Simulation summary

crystal  space group  system  method  remark  result  measured
baddeleyite-type NbON  P21/c  -  r²SCAN  -  electron effective mass m* 1.30 m0  -
orthorhombic calcium magnesium sulfide CaMg2S3  Immm  -  r2SCAN+D4  -  mean atomic volume 19.2 Å3/atom  -
glassy 58SiO2–42CaO (mol%)  -  -  r2SCAN+rVV10  a learned potential made the glass  density ρ 2.74 g/cc  -
orthorhombic intermetallic BaPdBi2  Cmmm  -  r2SCAN+rVV10  -  G-modulus 19.7 GPa; Young modulus 52.5 GPa; Poisson's ratio 0.33; density ρ 8.98 g/cc; bulk modulus of elasticity 50.6 GPa; universal anisotropic index 4.1  -
Ba3MoO6  C2/m  +2% biaxial strain in the (010) plane  PBE0+SOC  -  calculated E_gap 4.03 eV  -
In0.125Ga0.875As/Ge on GaAs(110)  -  -  HSE06+SOC  -  valence band lineup (In0.125Ga0.875As measured from Ge) -0.499 eV; calculated bandgap of In0.125Ga0.875As 1.108 eV; calculated bandgap of Ge 0.711 eV  -
zircon VTbO4  -  -  r²SCAN  -  G-modulus 53 GPa; Young modulus 141 GPa  -
cubic Ni2SiO4  Fd-3m  -  r2SCAN+DMFT at 600 K  -  fraction of states at the poorer edge of the gap from a single magnetic species in dynamical mean-field theory 55 %  -
orthorhombic palladium silver telluride Pd14AgTe  Amm2  -  r²SCAN  -  total spin mag. moment incl. SO coupling 1.92 μB per formula unit  -
monoclinic AuTeI  P2_1/c  -  r2SCAN+rVV10  -  m*e (∥ layers) 0.57 m0; electron effective mass for density of states calculations 2.3 m0; effective density of states in the conduction band at 300 K 8.8e+19 cm⁻³; splitting between the lowest and second-lowest conduction bands 0.01 eV; mh* 1.5 m0; effective mass of holes within the layers 1.4 m0  -
cubic ruthenium telluride RuTe2  Pa-3  at 2 gigapascals  r²SCAN  -  calculated E_gap 0.25 eV  RuTe2 (Pa-3) at ambient pressure: band gap 0.39 eV (single crystal, optical absorption)
rhombohedral intermetallic Y2RhIr3  R-3m  -  r²SCAN  -  PDOS(EF) of yttrium 4d orbitals per eV per atom of Y 0.39; PDOS(EF) of rhodium 4d orbitals per eV per atom of Rh 0.38; PDOS(EF) of iridium 5d orbitals per eV per atom of Ir 0.56  -